Calculated properties

GGA-PBEsol predicts that Fe2CuGe2 (Pmma, #51) (compare: mixture) has a GGA-PBEsol bandgap E_g of 0.00 eV. In experiments on it, the band gap is 0 eV (a metal, no gap).